Within DFT-r2SCAN, NaZn13-type BaCu13 is found to have a total e–ph coupling constant of 0.19, a share of the total EPC constant due to the three lowest-frequency phonon branches of 9 %, a superconducting transition temperature of 0.00 K, an anisotropic superconducting transition temperature of 0.00 K, an electronic heat capacity coefficient renormalised by electron-phonon coupling of 14 mJ/(K² mol of formula units) and a spin-summed Fermi-level DOS of 0.36 per eV per atom. In experiments on BaCu13 (Fm-3c), the Sommerfeld coefficient is 27 mJ/(mol K²) (from the low-temperature heat capacity, on a single crystal).